We ran HSE06 on tetragonal caesium uranate (Cs2UO4) [I4/mmm] and found that its calculated band-gap energy is 3.76 eV.
When orthorhombic neodymium scandium oxide (NdScO3) [Pnma] is calculated with r²SCAN (remark: 4f levels left out), the calculated band-gap energy is 4.92 eV. In the lab, NdScO3 (Pnma) shows an optical gap of 5.52 eV (extrapolated as a direct edge, at an unstated temperature, by spectroscopic ellipsometry, on a film).
When CaV2O6 [C222] is calculated with HSE06, the calculated band-gap energy is 4.07 eV.
When Ag2CdGeSe3S [Cm] is calculated with HSE06, the calculated band-gap energy is 1.06 eV.
When the (010) surface of La3Y2Au3 [Immm] (8.0 Å film) is calculated with PBEsol, the calculated band-gap energy is 0.00 eV.
We ran r²SCAN on orthorhombic BaRh2Ga3 [Cmcm] and found that its calculated band-gap energy is 0.00 eV.
We ran HSE06 on monoclinic CmAsS [P21/m] and found that its calculated band-gap energy is 0.00 eV.
When TiTaC2 [R-3m] is calculated with r²SCAN, the calculated band-gap energy is 0.00 eV.
We ran r2SCAN+rVV10 on NaPb2InCl8 [P2/m] and found that its calculated band-gap energy is 3.02 eV.
We ran r²SCAN on orthorhombic Cu2TiSn [Pmmn] and found that its calculated band-gap energy is 0.00 eV.
We ran HSE06 on tetragonal La4Hf3 [I4/mmm] and found that its calculated band-gap energy is 0.00 eV.
When orthorhombic Ta2WMoC4 [Pmm2] is calculated with r²SCAN, the calculated band-gap energy is 0.00 eV.
We ran r²SCAN on monoclinic La3RuSi3 [C2/m] and found that its calculated band-gap energy is 0.00 eV.
When tetragonal Ru3Si [P4/mmm] is calculated with HSE06, the calculated band-gap energy is 0.00 eV.
When orthorhombic Ti6WZn5 [Cmmm] is calculated with r²SCAN, the calculated band-gap energy is 0.00 eV.
We ran PBE on CuP2 [P21/c] and found that its calculated band-gap energy is 0.80 eV. As measured, CuP2 (P21/c) has a band gap of 1.55 eV (optical absorption edge at room temperature).
When the (11-20) surface of Hf4GePN2 [P-6m2] (4.9 Å film) is calculated with r²SCAN, the calculated band-gap energy is 0.00 eV.
We ran HSE06 on monoclinic LiPdCl4 [P21/c] and found that its calculated band-gap energy is 1.97 eV.
When Si7Ge9 [P3m1] (+0.8% uniaxial strain along [0001]) is calculated with GW (G0W0@r2SCAN), the calculated band-gap energy is 0.70 eV.
When rhombohedral ordered Ta0.75Nb0.25S2 [R-3m] is calculated with HSE06, the calculated band-gap energy is 0.00 eV.
When orthorhombic GaAl3Sb3As [Pmm2] (-0.75% biaxial strain in the (100) plane) is calculated with WC, the calculated band-gap energy is 0.50 eV.
We ran r²SCAN on rhombohedral Ga7NAs6 [R3m] (on the lattice of In7NAs6) and found that its calculated band-gap energy is 0.00 eV.
We ran HSE06 on C40 chromium disilicide [P6222] (-1.2% uniaxial strain along [0001]) and found that its calculated band-gap energy is 1.21 eV. Measurements on unstrained CrSi2 (C40 hexagonal, P6222) find a band gap of 0.35 eV (indirect).
When triclinic C8H13CdCl2N5O4 [P-1] is calculated with r2SCAN+rVV10, the calculated band-gap energy is 3.65 eV.